First-principles data

Within DFT (r2SCAN), tetragonal WMnRh6 (No. 123) is found to have an absolute local spin moment on Mn including SOC of 3.89 Bohr magnetons and a spin contribution to the total magnetic moment with SOC of 4.05 μB per formula unit. orthorhombic Cr5Rh (No. 65) was studied in DFT (r2SCAN), where its mean atomic volume equals 13.4 Å³/atom. Within DFT (r2SCAN), Sr4Ga3Sn (Pmm2) is found to have a fractional change in magnetic moment per fractional change in volume of -0.50 and a bulk modulus of 33.3 GPa. Within DFT (r2SCAN), Sr2Zn2AsP2 (C2/m) is found to have a first-neighbor distance r(Zn–P) of 2.43 Å, a first-neighbor distance r(As–As) of 2.48 Å and a first-neighbor distance r(Sr–P) of 3.03 Å. Within DFT (r2SCAN), trigonal Hg4Ti2Te3S (No. 164) is found to have a theoretical density of 8.05 g cm⁻³, a crystal binding energy relative to isolated atoms of 2.66 eV per atom and a density of states at the Fermi energy of 0.30 per eV per atom. Within DFT (LDA), the Zr_Cd defect in cadmium telluride (1 in 16) is found to have a substitution energy of 1.12 eV. Li(110) on PtSi(111) (MnP structure) was studied in r2SCAN+rVV10, where its interfacial spacing d equals 1.07 Å. Within DFT (r2SCAN), alpha-SrSiO3 (C2/c) is found to have a theoretical density of 3.65 g cm⁻³, an energy above the lowest-energy combination of other phases of -57 meV/atom and a crystal binding energy relative to isolated atoms of 6.27 eV per atom. In the lab, SrSiO3 (C2/c) shows a density of 3.65 g/cm³ (monoclinic). orthorhombic Sc3ZnAl7Ge(112) (No. 47) was studied in DFT (r2SCAN), where its work function Φ equals 4.19 eV. Within DFT (r2SCAN), the (10-11) surface of TbAl2Si2 (P-3m1) (ending in Al over Si) is found to have an outward relaxation of surface Al atoms relative to the slab center of -0.43 Å. Within DFT-PBEsol, orthorhombic In5GaN6 (No. 21) is found to have a calculated band gap of 0.00 eV. Within DFT (r2SCAN), tetragonal PbBi2O6 (No. 136) is found to have an interband part of Im ε(ω) at a photon energy of 0.5 eV of 35, an interband part of Im ε(ω) at a photon energy of 0.75 eV of 5.3, an interband part of Im ε(ω) at a photon energy of 1 eV of 1.8, an interband part of Im ε(ω) at a photon energy of 1.25 eV of 2.3, an interband part of Im ε(ω) at a photon energy of 1.5 eV of 3.4 and an interband part of Im ε(ω) at a photon energy of 2 eV of 2.3. Within MS1, tetragonal Ba4CaBi2O2 (No. 123) is found to have a calculated band gap of 0.28 eV. monoclinic strontium orthosilicate (No. 11) was studied in DFT (r2SCAN), where its average Bader volume of Sr equals 16.9 Å³, its average Bader volume of Si equals 2.8 Å³ and its average Bader volume of O equals 16.8 Å³. Within PET-OMAD-S (machine-learned potential), trigonal CuAu (No. 164) is found to have an enthalpy of formation of 0.05 eV per atom. Experimentally, CuAu (P4/mmm) has a formation enthalpy of -18 kJ/mol, or -0.0932 eV per atom (at 320 K, by liquid tin solution calorimetry). chalcopyrite zinc tin phosphide (No. 122) was studied in rMGGAC, where its calculated Eg^dir equals 1.933 eV. In the lab, it shows a band gap of 1.66 eV (298 K, direct). Within SevenNet-0 (machine-learned potential), tetragonal titanium tritelluride (No. 123) is found to have an enthalpy of formation of -0.08 eV per atom. tetragonal Zr5Si2As (No. 140) was studied in DFT (r2SCAN), where its zz component of the Si electric-field-gradient tensor in its principal axis system equals 2.95 ×10²¹ V/m², its Si quadrupolar asymmetry parameter ηQ equals 0.60, its zz component of the As electric-field-gradient tensor in its principal axis system equals 4.31 ×10²¹ V/m², its As quadrupolar asymmetry parameter ηQ equals 0.00, its absolute value of the nuclear quadrupole coupling constant of arsenic equals 32.4 MHz and its frequency of the uppermost As NQR line equals 16.2 MHz. Within DFT (r2SCAN), orthorhombic TaMnRhPt (No. 47) is found to have a C44 of 128 GPa, a C55 of 119 GPa and a C66 of 130 GPa. Within r2SCAN+rVV10, Ba3Sb4O (P21/c) is found to have an electron occupation of the 2p subshell per oxygen atom of 5.2 and an oxygen 2p band centre (filled states only, valence band top at zero) of -2.73 eV. tetragonal Ba2TcO4 (No. 139) was studied in DFT (r2SCAN), where its antiferromagnetic ordering temperature equals 393 K, its T_MFA equals 900 K, its Weiss constant θ equals -834 K, its magnon band width equals 177 meV and its largest spin-wave velocity equals 78 km s⁻¹. Within r2SCAN+rVV10, monoclinic KSbI4 (No. 12) is found to have an in-plane electron effective mass of 0.48 m_e, an n-type DOS effective mass of 3.2 m_e, an effective conduction band density of states (300 K) of 1.4e+20 cm⁻³, an energy separation between the two lowest conduction bands of 0.37 eV, a hole effective mass of 0.78 m_e and a hole eff. mass (in-plane) of 0.86 m_e. The Vac_I^× defect (site 2 of 4) in monoclinic TlAlI4 (No. 14) (24-atom cell) was studied in mBJ, where its net spin magnetisation per cell equals 1 Bohr magnetons and its largest local spin magnetic moment μ_spin equals 0.181 Bohr magnetons. Within DFT (r2SCAN), tetragonal Ba2RhAuGa (No. 129) is found to have a Fermi-level DOS projected onto Ba 5d orbitals (per eV per Ba atom) of 0.52, a Fermi-level DOS projected onto Rh 4d orbitals (per eV per Rh atom) of 0.25, a Fermi-level DOS projected onto Au 5d orbitals (per eV per Au atom) of 0.019, a Fermi-level DOS projected onto Ga 4s orbitals (per eV per Ga atom) of 0.057 and a Fermi-level DOS projected onto Ga 4p orbitals (per eV per Ga atom) of 0.34. Within vdW-DF-cx, SrSn2SbAs (C2/m) is found to have a mean atomic volume of 29.7 Å³/atom. Within DFT (r2SCAN), AuZr2O2 (I4/mmm) is found to have an average Bader charge of Au of -1.33 e, an average Bader charge of Zr of 2.03 e and an average Bader charge of O of -1.37 e. Within r2SCAN+rVV10, monoclinic C14H14FeO7 (No. 4) is found to have a zz component of the Fe electric-field-gradient tensor in its principal axis system of -7.44 ×10²¹ V/m² and a Fe quadrupolar asymmetry parameter ηQ of 0.61. Within PBEsol+DMFT, the Pd_Ni defect in cubic nickel germanate (No. 227) (1 in 8) is found to have a maximum PM-phase persistent d-shell moment of 1.878 Bohr magnetons and a largest instantaneous d-electron local moment of 1.911 Bohr magnetons. tetragonal BaAu2GaAl (No. 129) was studied in DFT (r2SCAN), where its width of the photon-energy range with hyperbolic dispersion equals 0.00 eV and its average interband contribution to Im(ε) in the 800–2500 nm range equals 44. trigonal Fe2Co3Ge (No. 164) was studied in DFT (r2SCAN), where its frequency of the highest phonon mode equals 311 cm-1, its arithmetic mean of the phonon frequencies equals 218 cm-1, its Debye temperature from the first moment of the phonon density of states equals 418 K, its largest gap in the vibrational density of states (VDOS) equals 0 cm-1, its zero-point vibrational energy equals 40.5 meV/atom and its constant-volume specific heat capacity at 298 K equals 0.377 J/(g K). tetragonal ordered Ba0.2Sr0.8Zn (No. 123) was studied in DFT (r2SCAN), where its width of the photon-energy range with hyperbolic dispersion equals 0.00 eV and its average interband contribution to Im(ε) in the 800–2500 nm range equals 28. Within hybrid DFT (HSE06), MgCd4Se5 (R3m) (+2.4% biaxial strain in the (0001) plane) is found to have a perpendicular strain ε⊥ along the (0001) normal of -1.933 %.